First-principles data

[r²SCAN] CaIr₂AlSi in P4/nmm, No. 129: E_form = -0.99 eV per atom
[vdW-DF-cx] Ni₂TiSn in Fm3̄m, No. 225: E_form = -0.48 eV per atom [expt.: formation enthalpy -187 kJ/mol (298 K, direct reaction calorimetry)]